monoclinic hafnium(IV) fluoride (C2/c, monoclinic) by DFT (r2SCAN) -> average vibrational frequency of the hafnium atoms 182 cm^-1, average vibrational frequency of the fluorine atoms 327 cm^-1
Co2IrPd (P4/mmm) by DFT (r2SCAN) -> stiffness coefficient c11 388 GPa, stiffness coefficient c12 86.7 GPa, stiffness coefficient c13 177 GPa, stiffness coefficient c33 297 GPa, stiffness coefficient c44 129 GPa, stiffness coefficient c66 74.4 GPa
tetragonal SrRhAg2F8 (strontium rhodium silver fluoride) (I-4m2, tetragonal) by DFT (r2SCAN) -> unit cell dimension a 5.501 Å, lattice parameter c 10.79 Å, calculated density 5.677 g/cm^3, nearest-neighbor distance averaged over all atoms 2.207 Å, shortest bond length from Sr to its first coordination sphere 2.468 Å, longest Sr bond length in the first coordination shell 2.468 Å
monoclinic Ta2Te (tantalum telluride) (C2/m, monoclinic) by DFT (r2SCAN) -> D(E_F) 0.42 per eV per atom
orthorhombic TaRuP (tantalum ruthenium phosphide) (Pnma, orthorhombic) by hybrid DFT (HSE06) -> calculated E_g (with SOC) 0.00 eV
alpha-phosphorus(V) nitride (C2/c, monoclinic) by DFT (r2SCAN) -> static ε_r 8 [measured: P3N5 (amorphous): static permittivity = 4.4 (film, 298 K, plasma-deposited, independent of frequency)]
orthorhombic Pb3Mg2S4Se (Imm2, orthorhombic) by hybrid DFT (HSE06) -> calculated density 4.747 g/cm^3, nearest-neighbor distance averaged over all atoms 2.640 Å, unit cell dimension a 4.288 Å, unit-cell parameter b 4.417 Å, lattice parameter c 32.41 Å, Pb-site bond length averaged over the 4 nearest neighbours 2.857 Å
tetragonal Fe2CaSi2B (P4/mmm, tetragonal) by DFT (r2SCAN) -> principal component of the electric field gradient at the calcium site -2.09 ×10²¹ V/m², electric field gradient asymmetry η at the calcium nucleus 0.00, unsigned quadrupole coupling constant (QCC) of Ca 2.06 MHz, highest Ca NQR frequency 0.441 MHz, principal component of the electric field gradient at the iron site 3.91 ×10²¹ V/m², electric field gradient asymmetry η at the iron nucleus 0.60
monoclinic InZr5S8 (indium zirconium sulfide) (C2/m, monoclinic) by DFT (r2SCAN) -> ħω_p 1.88 eV, square root of the mean-square Fermi velocity 2.25 ×10⁵ m/s, ρλ 34.3 ×10⁻¹⁶ Ω m², lowest free-carrier plasma energy 1.22 eV, largest principal value of ω_p 2.65 eV, product of bulk resistivity and mean free path (ρ_0λ) along the optimal axis 18.7 ×10⁻¹⁶ Ω m²
cubic scandium trifluoride (Pm-3m, cubic) by r2SCAN+rVV10 -> energy of cohesion 5.99 eV/atom [measured: cohesive energy = 5.86 eV per atom (heats of formation)]
CoPt (001) with an AuZn (110) overlayer, lattice match 4 by r2SCAN+rVV10 -> interface separation energy 3.77 J m⁻², shortest nearest-neighbor distance across the interface 2.53 Å, contact potential difference Φ(AuZn) − Φ(CoPt) 0.420 eV
kosmochlor (CrNaSi2O6) by r2SCAN+D3 -> unit cell dimension a 9.551 Å, unit-cell parameter b 8.674 Å, lattice parameter c 5.258 Å, crystallographic angle β 107.56 deg [measured: a = 9.567, b = 8.695, c = 5.263 Å (10 K, neutron powder diffraction, on the paper's own axes)]